Values from experiment

- TaB2 (P6/mmm, 3 atoms per cell): unit cell volume (experimental) 26.82 Å³, or 8.94 Å³ per atom
- BaYFe2O5 (P4/mmm, Z = 1, diffraction): unit cell volume (experimental) 116.5 Å³, or 12.94 Å³ per atom
- LaFeO3 (orthorhombic perovskite, Pnma, 20 atoms per cell, Pnma setting, powder XRD): unit cell volume (experimental) 242.2 Å³, or 12.11 Å³ per atom
- UAs (NaCl type, Fm-3m, Z = 4): unit cell volume (experimental) 191.8 Å³, or 23.98 Å³ per atom
- VZn2O4 (inverse spinel, Fd-3m, 56 atoms per cell): unit cell volume (experimental) 588.5 Å³, or 10.51 Å³ per atom
- Nd2Be2SiO7 (P-421m, 24 atoms per cell, diffraction): unit cell volume (experimental) 271.4 Å³, or 11.31 Å³ per atom
- CaMnSn (P4/nmm, Z = 2, diffraction): unit cell volume (experimental) 150.9 Å³, or 25.16 Å³ per atom
- Ge3Ru2 (P-4c2, 20 atoms per cell, diffraction): unit cell volume (experimental) 295.3 Å³, or 14.76 Å³ per atom
- HoCu2Si2 (I4/mmm, Z = 2, 293 K, neutron powder diffraction): unit cell volume (experimental) 155.7 Å³, or 15.57 Å³ per atom
- Mg3Bi2 (α (low-temperature), La2O3 type, P-3m1, 5 atoms per cell): unit cell volume (experimental) 140.4 Å³, or 28.07 Å³ per atom
- Cs2TlGaF6 (cubic elpasolite, Fm-3m, 40 atoms per cell): unit cell volume (experimental) 774.1 Å³, or 19.35 Å³ per atom
- KAuO2 (Pmmm, 4 atoms per cell, diffraction): unit cell volume (experimental) 63.01 Å³, or 15.75 Å³ per atom